First-principles data

## CdHgS₂ (P3m1), uniaxial [0001] strain of -2%
DFT (PBE) results
remark: without LO-TO splitting
highest phonon wavenumber at q = 0 (without LO–TO splitting): 286 1/cm

## TaGe₂ (P6₂22)
PBEsol with the coupling to phonons results
Sommerfeld coefficient: 4.62 mJ/(mol K²)

## NaZnCO₃F (P6̄m2), at a pressure of 6 GPa
DFT-LDA results
calculated minimum direct energy gap: 2.473 eV

## TeO2 (Pna21)
r2SCAN meta-GGA results
calculated VBM–CBM gap: 3.26 eV
experimental value: TeO2 (P41212): optical gap 3.69 eV (from a Tauc plot for an indirect gap, at room temperature, by diffuse reflectance, on a powder)

## NaPbIF₂ (Cmcm)
HSE06+D3 results
calculated VBM–CBM gap: 3.80 eV

## SbO₂ (Pna2₁)
r²SCAN+rVV10 results
density ρ: 6.62 g cm⁻³
formation energy ΔEcp relative to the most competing phases: -87 meV per atom
E_coh: 4.40 eV per atom
experimental value: density 6.64 g/cm³ (cervantite, synthetic); SbO2 (phase not stated): cohesive energy 4.1853 eV per atom (0 K)

## CsCuF₄ (I4/mcm)
HSE06 hybrid DFT results
calculated VBM–CBM gap: 4.28 eV

## AgAlS₂ (R3̄m)
HSE06 hybrid DFT results
calculated lowest direct bandgap: 2.08 eV
experimental value: AgAlS2 (I-42d): band gap 3.13 eV (single crystal, room-temperature gap)

## CrSO₄ (C2/c)
DFT (PBE) results
atomic volume: 13.4 Å³ per atom

## Ca₂TiSnO₆ (P4/mmm)
HSE06 hybrid DFT results
calculated VBM–CBM gap: 4.52 eV

## Na₂MnP₂ (Ibam)
r2SCAN meta-GGA results
density ρ: 2.57 g cm⁻³
formation energy ΔEcp relative to the most competing phases: 164 meV per atom
E_coh: 2.90 eV per atom
density of states at the Fermi level: 0.45 per eV per atom

## hexagonal close-packed Ag, uniaxial [11̄00] strain of +3%
revPBE results
min. optical phonon freq. at Γ (imag. as negative): 68.98 1/cm